Within r2SCAN with HSE06's shift, glassy arsenic-antimony-selenium (20 at.% As, 20 at.% Sb and 60 at.% Se) (remark: a learned potential made the glass) is found to have a refractive index at a wavelength of 1550 nm of 3.059.
Within r²SCAN, the barium gadolinium iron oxide BaGdFe$_2$O$_5$ [#51] is found to have an average spin moment m$_s$ per Gd site including the moments it induces of 6.99 Bohr magnetons.
Within r²SCAN, Y2MnIr3Ge4 [P-4m2] is found to have a 4s orbital population per Ge atom (occupied states) of 1.4, a centroid of the occupied Ge 4s PDOS (E$_F$ = 0) of -9.56 eV, a 4p orbital population per Ge atom (occupied states) of 2.9 and a centroid of the occupied Ge 4p PDOS (E$_F$ = 0) of -3.92 eV.
Within r²SCAN, the scandium sulfide Sc$_7$S [#63] is found to have a B$_0$ of 65 GPa.
Within HSE06, wurtzite LiI is found to have a computed E$_g$ of 5.5 eV. When LiI (P63mc) is measured, the optical gap is 6.12 eV (film, exciton spectrum).
Within r²SCAN, Cu2Ti3O8 [C2/m] is found to have a C44 of 71.7 GPa, a C55 of 66.9 GPa, a C66 of 47.8 GPa, a C15 of 34.0 GPa, a C25 of 9.5 GPa and a C35 of -12.0 GPa.
Within PBEsol, TiTaGe$_2$Si$_2$ [#22] is found to have a formation energy per atom of -0.5 eV per atom.
B1 RbF was studied in r²SCAN, where its ε$_{inf}$ equals 2.04. Measurements on it find an electronic permittivity of 1.93 (NaCl structure, 290 K).
CsNaWBr6 [P-31c] was studied in r2SCAN+U+rVV10, where its absolute local spin moment on W including SOC equals 1.36 Bohr magnetons and its total spin mag. moment incl. SO coupling equals 1.94 μB per formula unit.
Within HSE06, MgCd2ZnS4 [P-42m] is found to have an electron band mass of 0.20 m0.
CuBTe$_2$ [#122] (temperature: 900, bands: hse06, carriers: electrons, doping: 19) was studied in strained cells' levels (r2SCAN, without spin-orbit coupling), where its CBM deformation potential E$_{def}$ equals 2.2 eV.
ZrVW [P4/nmm] (on the lattice of TiVW) was studied in PBEsol, where its ρ × λ parallel to the c axis equals 10.55 10⁻¹⁶ Ω m².
Holes in ordered Ba$_{0.8}$Sr$_{0.2}$O [#87] was studied in HSE06 + spin-orbit coupling, where its (S²σ/τ)_max at T = 300 K subject to abs(S) ≥ 100 μV/K equals 20 ×10¹⁰ W/(m K² s).
Within r²SCAN, Sc3Ni [Pnma] is found to have a shear modulus of 26 GPa and a Young's modulus of 70 GPa.
Within r2SCAN shifted to the HSE06 gap, KAgSeO$_4$ [#159] is found to have an optical absorption edge at 1 μm⁻¹ (direct transitions only) of 4.23 eV, a computed absorption threshold measured from the band-gap energy of 0.49 eV, an optical absorption edge at 10 μm⁻¹ (direct transitions only) of 5.82 eV, a coefficient of direct absorption for 589 nm light of 0.00 per μm and a photovoltaic efficiency limit of a 0.5 μm film from direct optical transitions of 0.0 %.
Within HSE06, ordered Zn$_{0.75}$Hg$_{0.25}$Se$_{0.5}$Te$_{0.5}$ [#38] (lattice parameters set to Cd$_3$HgSe$_2$Te$_2$ values) is found to have a mean distance to the closest neighbouring atom of 2.695 angstrom and a Zn-site bond length averaged over the 4 nearest neighbours of 2.728 angstrom.
the gallium aluminum indium nitride Ga$_4$AlInN$_6$ [#65] (under uniaxial strain of -1.6% in the [001] direction) was studied in evGW0@r2SCAN, where its computed E$_g$ equals 1.3 eV.
A random alloy of Lu0.75Y0.25NiO3 [P21/c] was studied in r2SCAN+U, where its enthalpy of mixing equals 1.2 meV atom⁻¹, its alloy interaction parameter equals 0.033 eV per shared site, its net spin magnetization equals 0.20 Bohr magnetons per atom, its crystal density equals 8.33 g/cm3 and its deviation from Vegard's law, (V − V$_{Vegard}$)/V$_{Vegard}$ equals 0.0 %.
the cesium cobalt sulfide Cs$_2$Co$_3$S$_4$ [#72] was studied in r²SCAN, where its energy above the convex hull equals 0.0 meV atom⁻¹, its atomisation energy per atom equals 3.90 eV per atom and its crystal density equals 4.29 g/cm3.
Within r²SCAN, Y3Si3O10F [P21/c] is found to have a hole mass along the b-axis of 3.0 m0 and a hole effective mass at 9° from [10−1] of 21 m0.
CdScAlSe$_2$Te$_2$ [#5] was studied in HSE06, where its computed E$_g$ equals 2.0 eV.
the iron nickel boride Fe$_3$NiB$_2$ [#42] was studied in r²SCAN, where its volume equals 9 Å³ per atom.
Within r2SCAN shifted to the HSE06 gap, the lithium silver zinc fluoride LiAgZnF$_6$ [#102] is found to have an index of refraction at 589 nm for light polarized perpendicular to the c-axis of 2.11 and a refractive index for 589 nm light polarised parallel to the c-axis of 2.02.
Within SevenNet-l3i5 (machine-learned potential), ordered YTe$_{0.5}$S$_{0.5}$ [#166] is found to have a lowest ω$_{opt}$(Γ) (< 0 if imaginary) of 102.5 cm⁻¹.